crystal  space group  system  measured  theory  remark  result
CdZn2Se3  Imm2  -  -  r2SCAN+rVV10  -  calculated smallest direct band-gap energy Eg,dir 1.46 eV
C14H10FNO2  P21  -  -  DFT-HSE06  -  calculated smallest direct band-gap energy Eg,dir 3.82 eV; calculated band gap in the presence of spin-orbit coupling 3.48 eV
Sr2CaAlO4F  Fmmm  -  -  DFT-r2SCAN  -  calculated smallest direct band-gap energy Eg,dir 5.51 eV
Ra2ZnIrO6  Fm-3m  -  -  DFT-HSE06  -  calculated smallest direct band-gap energy Eg,dir 1.86 eV
TlLa2ScO6  P21/c  -  -  DFT-HSE06  -  calculated smallest direct band-gap energy Eg,dir 4.67 eV; calculated band gap in the presence of spin-orbit coupling 4.20 eV; calculated direct band gap with SOC 4.67 eV
Ca2AgOsO6  R3  -  -  DFT-HSE06  -  calculated smallest direct band-gap energy Eg,dir 0.85 eV
SrTeSe2  Pm  -  -  DFT-HSE06  -  calculated smallest direct band-gap energy Eg,dir 1.49 eV; calculated band gap in the presence of spin-orbit coupling 1.33 eV; calculated direct band gap with SOC 1.48 eV
SrSc2Te4  Pnma  -  -  DFT-HSE06  -  calculated smallest direct band-gap energy Eg,dir 1.08 eV; calculated band gap in the presence of spin-orbit coupling 0.84 eV; calculated direct band gap with SOC 0.84 eV
Rb2LiVS4  Fddd  -  -  DFT-HSE06  -  calculated smallest direct band-gap energy Eg,dir 2.62 eV
C15H8F5NO3  P21  -  -  DFT-HSE06  -  calculated smallest direct band-gap energy Eg,dir 4.46 eV; calculated band gap in the presence of spin-orbit coupling 4.42 eV
PbZrO3  R-3  -  PbZrO3 (Pbam): density 8.3 g/cm³  HSE06+D3  -  calculated smallest direct band-gap energy Eg,dir 4.62 eV; crystallographic density Dx 7.14 g cm⁻³; E_hull (compound itself excluded from the hull) 91 meV/atom
Mg3VI8  R-3m  -  -  r2SCAN+U+rVV10  -  calculated smallest direct band-gap energy Eg,dir 2.98 eV; calculated band gap in the presence of spin-orbit coupling 2.95 eV
KTlCdCl6  P312  -  -  DFT-HSE06  -  calculated smallest direct band-gap energy Eg,dir 3.69 eV; calculated band gap in the presence of spin-orbit coupling 3.61 eV; calculated direct band gap with SOC 3.67 eV
LiCuGa2O4  Pc  -  -  DFT-HSE06  -  calculated smallest direct band-gap energy Eg,dir 1.71 eV; calculated band gap in the presence of spin-orbit coupling 1.61 eV
ScV2O6  Cm  -  -  r2SCAN+U  -  calculated smallest direct band-gap energy Eg,dir 0.70 eV
MgFeO(BO3)  Pnma  -  -  DFT-HSE06  -  calculated smallest direct band-gap energy Eg,dir 3.49 eV
MgCN2  R-3m  no spin  -  r2SCAN+rVV10  -  calculated smallest direct band-gap energy Eg,dir 5.15 eV
pyrochlore Sn2Ta2O7  -  on the r2SCAN structure  -  QSGW with the vertex  -  calculated smallest direct band-gap energy Eg,dir 3.20 eV
Tl2Cu2SnS4  Ibam  on the r2SCAN structure  -  r2SCAN0  -  calculated smallest direct band-gap energy Eg,dir 2.39 eV
RbLuBeS3  Cmcm  -  -  DFT-HSE06  -  calculated smallest direct band-gap energy Eg,dir 3.68 eV; calculated band gap in the presence of spin-orbit coupling 3.60 eV
BaSbSe2F  P-1  -  -  r2SCAN+rVV10  -  calculated smallest direct band-gap energy Eg,dir 1.67 eV; calculated band gap in the presence of spin-orbit coupling 1.34 eV
VMoO5  Cm  -  VMoO5 (P4/n): band gap 1.6 eV (photoacoustic spectroscopy)  DFT-HSE06  -  calculated smallest direct band-gap energy Eg,dir 1.67 eV
Sr3GdRhO6  R-3c  -  -  DFT-HSE06  -  calculated smallest direct band-gap energy Eg,dir 4.02 eV
DyAsTe  Pnma  -  -  DFT-HSE06  4f levels left out  calculated smallest direct band-gap energy Eg,dir 0.57 eV; calculated band gap in the presence of spin-orbit coupling 0.48 eV; calculated direct band gap with SOC 0.52 eV
YAgTeS  R-3m  -  -  r2SCAN+rVV10  -  calculated smallest direct band-gap energy Eg,dir 2.24 eV; calculated band gap in the presence of spin-orbit coupling 1.53 eV
CaMnO(AsO4)  P212121  -  -  r2SCAN+U  -  calculated smallest direct band-gap energy Eg,dir 1.67 eV
Cu3GeO2(PO4)2  P21/m  -  -  DFT-r2SCAN  -  calculated smallest direct band-gap energy Eg,dir 1.59 eV
KPb2Br5  P21/c  -  optical gap 3.46 eV (monoclinic, optical absorption edge), band gap 4.12 eV (monoclinic)  r2SCAN+rVV10  -  calculated smallest direct band-gap energy Eg,dir 3.61 eV; calculated band gap in the presence of spin-orbit coupling 2.83 eV
SrSn2Se4  Pnma  -  -  DFT-HSE06  -  calculated smallest direct band-gap energy Eg,dir 1.63 eV; calculated band gap in the presence of spin-orbit coupling 1.40 eV; calculated direct band gap with SOC 1.61 eV
HfZr2N4  Cmcm  -  -  DFT-HSE06  -  calculated smallest direct band-gap energy Eg,dir 0.97 eV; calculated band gap in the presence of spin-orbit coupling 0.72 eV
Y11Ta5O28  Pm  -  -  DFT-HSE06  -  calculated smallest direct band-gap energy Eg,dir 2.00 eV; calculated band gap in the presence of spin-orbit coupling 1.87 eV; calculated direct band gap with SOC 1.91 eV
CrMoO4  Cmmm  -  -  DFT-HSE06  -  calculated smallest direct band-gap energy Eg,dir 1.34 eV